Values from experiment

## Co2CuS4 (Fd-3m, Z = 8, diffraction)
Measured results
volume of the unit cell: 848 Å³

## YbPtP (AlB2-type, P-6m2, 3 atoms per cell)
Measured results
volume of the unit cell: 54 Å³

## LaBiSSeO (P4/nmm, 10 atoms per cell, 293 K, synchrotron powder XRD)
Measured results
volume of the unit cell: 238 Å³

## AgCl (Fm-3m, 8 atoms per cell, 298 K)
Measured results
volume of the unit cell: 171 Å³

## LiIO3 (α, P63, 10 atoms per cell, single crystal)
Measured results
volume of the unit cell: 135 Å³

## Ba2ScO3FeAs (tetragonal Sr2GaO3CuS type, P4/nmm, Z = 2, 297 K, X-ray powder diffraction)
Measured results
volume of the unit cell: 286 Å³

## BiOBr (tetragonal, P4/nmm, Z = 2)
Measured results
volume of the unit cell: 125 Å³

## Gd (hcp, P63/mmc, 2 atoms per cell, 293 K)
Measured results
volume of the unit cell: 66 Å³

## Sr3Sn2O7 (Cmcm, 48 atoms per cell, diffraction)
Measured results
volume of the unit cell: 678 Å³

## SiTeH9C3OF5 (P21/c, Z = 4, 100 K, diffraction)
Measured results
volume of the unit cell: 937 Å³

## MgCO3 (magnesite, R-3c, hexagonal axes, Z = 6)
Measured results
volume of the unit cell: 277 Å³

## Fe2SiO4 (Fd-3m, Z = 8, single crystal, single-crystal X-ray diffraction)
Measured results
volume of the unit cell: 559 Å³

## CoAsS (cobaltite, NiSbS type, P213, 12 atoms per cell, 298 K, X-ray diffraction)
Measured results
volume of the unit cell: 176 Å³

## AgC2O2N6H3 (P21/c, Z = 4, 100 K, diffraction)
Measured results
volume of the unit cell: 566 Å³

## SiC (6H hexagonal, P63mc, Z = 6, 300 K, synchrotron powder XRD)
Measured results
volume of the unit cell: 124 Å³